First-principles data

Compound; Space group; System; Method; Remark; Result; experiment
antiperovskite Sr3NSb; Pm-3m; -; PBEsol; -; "mean linear thermal expansion coefficient at 300 K 12.99 10⁻⁶/K; mean Grüneisen parameter at 300 K 1.362; heat capacity at constant pressure at 300 K 119.60 J/(mol K); entropy at 298.15 K 196.15 J/(mol K)"; -
alpha-CsCl; -; -; PBEsol; -; "mean linear thermal expansion coefficient at 300 K 49.22 10⁻⁶/K; mean Grüneisen parameter at 300 K 2.284; heat capacity at constant pressure at 300 K 54.14 J/(mol K); entropy at 298.15 K 101.84 J/(mol K)"; linear thermal expansion coefficient 49.5 10⁻⁶/K (B2, 303 to 348 K), Grüneisen parameter 1.97 (at normal volume (V/V0 = 1)), heat capacity 52.6 J/(mol K) (298 K), standard entropy 101.2 J/(mol K) (cubic, 298 K)
BaPbW2O8; I-4; -; PBEsol; -; "mean electronic relative permittivity 4.294; mean linear thermal expansion coefficient at 300 K 14.88 10⁻⁶/K; mean Grüneisen parameter at 300 K 1.450; heat capacity at constant pressure at 300 K 239.2 J/(mol K); entropy at 298.15 K 324.2 J/(mol K); long-wavelength refractive index (mean over directions) 2.072"; -
orthorhombic BaPbBr3Cl; Pmc21; -; a learned potential, harmonic, at constant volume, on a structure that the potential relaxed and DFT didn't; -; harmonic heat capacity at 298 K by a learned potential 146.4 J/(mol K); -
α-CaF2; -; external pressure of 4 GPa; PET-OMAD-S (machine-learned potential); -; "lowest optical phonon at the zone centre (negative if imaginary) 281.2 cm⁻¹; mean linear thermal expansion coefficient at 300 K 14.84 10⁻⁶/K; mean Grüneisen parameter at 300 K 1.686; heat capacity at constant pressure at 300 K 66.03 J/(mol K); entropy at 298.15 K 64.83 J/(mol K)"; CaF2 (Fm-3m) at ambient pressure: linear thermal expansion coefficient 19.5 10⁻⁶/K (293 K), Grüneisen parameter 1.83 (298 K), heat capacity 68.7 J/(mol K) (300 K), standard entropy 68.87 J/(mol K)
tetragonal K2HF; P4/mmm; -; PBEsol; -; "mean linear thermal expansion coefficient at 300 K 36.53 10⁻⁶/K; mean Grüneisen parameter at 300 K 1.478; heat capacity at constant pressure at 300 K 87.04 J/(mol K); entropy at 298.15 K 117.56 J/(mol K)"; -
CsOH·2H2O; I4mm; -; r2SCAN+rVV10, harmonic; -; "ratio of the lowest phonon gap's upper edge to its lower (1 if there is no gap) by r2SCAN 1.2; zero-point energy by r2SCAN 195.0 meV per atom; vibrational entropy at 298 K by r2SCAN 158.4 J/(mol K)"; -
cubic NbO; Pm-3m; double counting: following, kelvin: 600; PBEsol+DMFT at 600 K, paramagnetic; -; "paramagnet's gap by DMFT 0.0 eV; mass enhancement by DMFT 1.1; electronic heat capacity coefficient γ by DMFT, per formula unit 2.6 mJ/(mol K²); paramagnet's largest lasting local moment along one axis by DMFT 0.1 μB; largest instantaneous local moment along one axis by DMFT 1.58 μB"; "NbO (NaCl type, Pm-3m): band gap 0 eV (a metal, no gap); NbO (ordered defect NaCl, Pm-3m): Sommerfeld coefficient 2.48 mJ/(mol K²)"
orthorhombic PbLaLuS4; Pnma; element: Pb; a learned potential, harmonic, on a structure that the potential relaxed and DFT didn't; -; "ratio of the lowest phonon gap's upper edge to its lower (1 if there is no gap) by a learned potential 1.06; zero-point energy by a learned potential 31.0 meV per atom; vibrational entropy at 298 K by a learned potential 251.3 J/(mol K); mean frequency of Pb's vibrations by a learned potential 56 cm⁻¹; root-mean-square displacement of Pb along one axis at 298 K by a learned potential 0.140 Å"; -
antifluorite Na2Se; -; -; PET-OMAD-S (machine-learned potential); -; "lowest optical phonon at the zone centre (negative if imaginary) 154.6 cm⁻¹; mean linear thermal expansion coefficient at 300 K 31.55 10⁻⁶/K; mean Grüneisen parameter at 300 K 1.465; heat capacity at constant pressure at 300 K 75.00 J/(mol K); entropy at 298.15 K 113.52 J/(mol K)"; -
monoclinic Pb2Th5O12; C2/m; -; PBEsol, harmonic, at constant volume; -; harmonic heat capacity at 298 K by PBEsol 397 J/(mol K); -
quartz (SiO2); P3121; -; PET-OMAD-S (machine-learned potential); doubtful: the k-mesh, or the interpolation on it, may be too coarse; "mean linear thermal expansion coefficient at 300 K 5.425 10⁻⁶/K; thermal expansion coefficient across the c axis at 300 K 4.595 10⁻⁶/K; thermal expansion coefficient along the c axis at 300 K 7.085 10⁻⁶/K; mean Grüneisen parameter at 300 K 0.279; heat capacity at constant pressure at 300 K 45.69 J/(mol K); entropy at 298.15 K 44.64 J/(mol K)"; linear thermal expansion coefficient 13.2 10⁻⁶/K (quartz, 293 to 573 K, mean linear), linear thermal expansion coefficient 14 10⁻⁶/K (quartz, in the basal plane, 273 to 373 K), linear thermal expansion coefficient 7.97 10⁻⁶/K (α-quartz, single crystal, along c), Grüneisen parameter 0.667 (quartz), heat capacity 44.4 J/(mol K) (298.15 K, evaluated compilation), standard entropy 41.8 J/(mol K) (α-quartz, 298.15 K)